DFT results

A phosphorus vacancy defect (Vac_{P}) in wurtzite InP (space group P63mc) was studied in hybrid DFT (HSE06) (remark: further charges may be stable), where its ε(+3/+1) − E_v equals 0.12 eV, its E_c − ε(+3/+1) equals 1.35 eV, its ε(+1/-1) − E_v equals 1.04 eV and its E_c − ε(+1/-1) equals 0.44 eV. rhombohedral PdCoO2(0001)/rhombohedral Al2O3(0001) was studied in r²SCAN+rVV10 with HSE06 band edges (remark: this method failed a lab check: a barrier's change between two metals on one substrate), where its φ_Bn equals 3.72 eV and its φ_Bp equals 4.48 eV. Zn3ScGaO6 (space group R3m) (at 600 K) was studied in DFT (r2SCAN), where its a-axis lattice thermal conductivity of a single 100 nm grain equals 7.7 W m⁻¹ K⁻¹, its b-axis lattice thermal conductivity of a single 100 nm grain equals 7.7 W m⁻¹ K⁻¹ and its lattice thermal conductivity κ_L of an individual 100 nm crystallite along the c axis equals 2.8 W m⁻¹ K⁻¹. A configurationally random alloy of HfxPt1−xSe2 (x = 0.762) (space group P-3m1) was studied in r²SCAN+rVV10, where its formation energy from the elements equals -1.24 eV per atom. FeCo9Pt2 (space group P3m1) was studied in EAM (force field), where its frequency of the lowest Γ-point optical mode (negative values denote imaginary frequencies) equals 27.70 1/cm. USnN (space group P4/nmm) was studied in DFT (r2SCAN), where its real part of the dielectric function at 633 nm equals -2.3 and its imaginary part of the dielectric function at 633 nm equals 18. Within r²SCAN with HSE06 band edges, interstitial Pt in wurtzite AlN (space group P63mc) (in the growth that favours it most) (remark: further charges may be stable) is found to have an E_form (E_F at midgap) of 8.37 eV. Sr3GaHO4 (space group I4/mcm) was studied in r²SCAN with spin–orbit coupling, where its SOC-induced valence-band spin splitting equals 0.00 meV, its spin-splitting coefficient α_VB equals 0.00 eV Å, its energy separation of the spin-split conduction bands equals 0.00 meV and its conduction-band spin-splitting coefficient α equals 0.00 eV Å. Hf4Ta2C3As3 (space group C2/c) was studied in DFT (r2SCAN), where its shortest Ta–C distance equals 2.25 Å, its shortest Hf–C distance equals 2.31 Å and its shortest Ta–As distance equals 2.69 Å. Within r²SCAN+D3, Co2FeSi (space group Fm-3m) is found to have a formation energy from the elements of -0.45 eV per atom. Experiment gives Co2FeSi (Fm-3m) a formation enthalpy of -154 kJ/mol (powder, 298 K, high-temperature direct synthesis calorimetry). Within DFT (r2SCAN), BaCo4Sn12 (space group Im-3) is found to have a mean net atomic charge of Ba from Bader analysis of 1.13 e, a mean net atomic charge of Co from Bader analysis of -0.47 e and a mean net atomic charge of Sn from Bader analysis of 0.06 e. huntite-type LaSc3(BO3)4 was studied in hybrid DFT (HSE06), where its calculated band-gap energy equals 6.38 eV.